## intermetallic Y3TiRu4 [P4/mmm, tetragonal]
PET-OMat-S (machine-learned potential) results
remark: without LO-TO splitting
highest phonon wavenumber at q = 0 (without LO–TO splitting): 282 1/cm

## wurtzite gallium arsenide, (11-20) plane strained biaxially by -3%
GFN1-xTB (tight binding) results
remark: without LO-TO splitting
highest phonon wavenumber at q = 0 (without LO–TO splitting): 236 1/cm
measured: GaAs (P63mc): highest zone-centre phonon 267 cm⁻¹ (nanostructure, Raman scattering at room temperature)

## hafnium niobium carbide (Hf2NbC3) [P-3m1, trigonal], ε = +1.6% along [0001], all other strain components zero
hybrid DFT (HSE06) results
remark: without LO-TO splitting
highest phonon wavenumber at q = 0 (without LO–TO splitting): 655 1/cm

## titanium vanadium carbide (Ti2VC2) [R-3m, rhombohedral]
hybrid DFT (HSE06) results
remark: without LO-TO splitting
highest phonon wavenumber at q = 0 (without LO–TO splitting): 701 1/cm

## B6Sb [R-3m], on the lattice of B6As
DFT (PBEsol) results
remark: without LO-TO splitting
highest phonon wavenumber at q = 0 (without LO–TO splitting): 1129 1/cm

## intermetallic Ag5Cu3 [P4/mmm, tetragonal], -0.75% strain applied along the [110] axis
EAM (force field) results
remark: without LO-TO splitting
highest phonon wavenumber at q = 0 (without LO–TO splitting): 235 1/cm

## potassium aluminum telluride (KAlTe2) [Immm, orthorhombic]
SevenNet-l3i5+D3(BJ) (machine-learned potential) results
remark: without LO-TO splitting
highest phonon wavenumber at q = 0 (without LO–TO splitting): 331 1/cm

## intermetallic MgIn3 [I4/mmm, tetragonal], at the lattice parameters of TiIn3
PET-OMAD-S (machine-learned potential) results
remark: without LO-TO splitting
highest phonon wavenumber at q = 0 (without LO–TO splitting): 233 1/cm

## Pb2CaSbBr2Cl [P4/mmm, tetragonal]
DFT (PBEsol) results
remark: without LO-TO splitting
highest phonon wavenumber at q = 0 (without LO–TO splitting): 195 1/cm

## FeOTe [Pmma, orthorhombic]
r2SCAN+rVV10 results
remark: has imaginary modes; without LO-TO splitting
highest phonon wavenumber at q = 0 (without LO–TO splitting): 549 1/cm

## ordered AlP0.25As0.75 [P3m1, trigonal]
DFT (r2SCAN) results
remark: without LO-TO splitting
highest phonon wavenumber at q = 0 (without LO–TO splitting): 438 1/cm

## 2H-tungsten diselenide [P63/mmc, hexagonal]
PET-OMat-S+D3(BJ) (machine-learned potential) results
remark: without LO-TO splitting
highest phonon wavenumber at q = 0 (without LO–TO splitting): 305 1/cm
measured: highest zone-centre phonon 310 cm⁻¹ (resonant Raman scattering)

## C7H14O2Cl2 [P1]
r2SCAN+rVV10 results
remark: without LO-TO splitting
highest phonon wavenumber at q = 0 (without LO–TO splitting): 3428 1/cm

## tin sesquioxide [R-3, rhombohedral]
r2SCAN+rVV10 results
remark: without LO-TO splitting
highest phonon wavenumber at q = 0 (without LO–TO splitting): 653 1/cm

## Co3B7O13I [R3c, rhombohedral]
r2SCAN+U results
remark: without LO-TO splitting
highest phonon wavenumber at q = 0 (without LO–TO splitting): 1359 1/cm

## LaCdAsO [P4/nmm, tetragonal]
hybrid DFT (HSE06) results
remark: without LO-TO splitting
highest phonon wavenumber at q = 0 (without LO–TO splitting): 403 1/cm

## Ti4ON3 [Pm-3m, cubic]
DFT (r2SCAN) results
remark: without LO-TO splitting
highest phonon wavenumber at q = 0 (without LO–TO splitting): 558 1/cm

## Ba3TaAs3O [Pnma, orthorhombic]
r2SCAN+rVV10 results
remark: without LO-TO splitting
highest phonon wavenumber at q = 0 (without LO–TO splitting): 682 1/cm

## yttrium gallium aluminum nitride (Y3GaAlN5) [R3m, rhombohedral]
DFT (r2SCAN) results
remark: without LO-TO splitting
highest phonon wavenumber at q = 0 (without LO–TO splitting): 774 1/cm

## Ga5N3PAs [Imm2, orthorhombic]
DFT (PBEsol) results
remark: without LO-TO splitting
highest phonon wavenumber at q = 0 (without LO–TO splitting): 557 1/cm

## pyrochlore Cd2Ru2O7
DFT (r2SCAN) results
remark: without LO-TO splitting
highest phonon wavenumber at q = 0 (without LO–TO splitting): 778 1/cm

## lanthanum scandium indium oxide (LaScIn2O6) [R-3, rhombohedral], +1.6% strain applied along the [11-20] axis
DFT (r2SCAN) results
remark: without LO-TO splitting
highest phonon wavenumber at q = 0 (without LO–TO splitting): 586 1/cm

## IGZO [R3m, rhombohedral], -3% strain applied along the [11-20] axis
DFT (r2SCAN) results
remark: without LO-TO splitting
highest phonon wavenumber at q = 0 (without LO–TO splitting): 649 1/cm

## ordered In0.25Al0.75Sb [I-42m, tetragonal], (100) plane strained biaxially by -1%
DFT (PBEsol) results
remark: without LO-TO splitting
highest phonon wavenumber at q = 0 (without LO–TO splitting): 325 1/cm

## NiSeO2 [Pm, monoclinic]
r2SCAN+U results
remark: has imaginary modes; without LO-TO splitting
highest phonon wavenumber at q = 0 (without LO–TO splitting): 813 1/cm

## ordered W0.8Mo0.2 [Fmmm, orthorhombic], ε = +2.4% along [010], all other strain components zero
DFT (PBEsol) results
remark: without LO-TO splitting
highest phonon wavenumber at q = 0 (without LO–TO splitting): 230 1/cm

## YbHgSn [P63mc], -1% biaxial strain in the (0001) plane
DFT (PBEsol) results
remark: without LO-TO splitting
highest phonon wavenumber at q = 0 (without LO–TO splitting): 148 1/cm

## CuRuTeO6 [C2/c, monoclinic]
DFT (r2SCAN) results
remark: without LO-TO splitting
highest phonon wavenumber at q = 0 (without LO–TO splitting): 644 1/cm

## BaSnZnSb2 [Cmc21], at 2 GPa
PET-OMAD-S (machine-learned potential) results
remark: without LO-TO splitting
highest phonon wavenumber at q = 0 (without LO–TO splitting): 158 1/cm

## LiI [P63mc]
r2SCAN+rVV10 results
remark: without LO-TO splitting
highest phonon wavenumber at q = 0 (without LO–TO splitting): 315 1/cm
measured: LiI (Fm-3m): highest zone-centre phonon 144 cm⁻¹ (film, far-infrared transmission)

## ordered Ag2ZnSiSe1.5S2.5 [P1, triclinic], +3% strain applied along the [100] axis
DFT (r2SCAN) results
remark: without LO-TO splitting
highest phonon wavenumber at q = 0 (without LO–TO splitting): 501 1/cm

## barite-type strontium sulfate
DFT (r2SCAN) results
remark: has imaginary modes; without LO-TO splitting
highest phonon wavenumber at q = 0 (without LO–TO splitting): 1244 1/cm
measured: highest zone-centre phonon 1190 cm⁻¹ (295 K, Raman spectroscopy)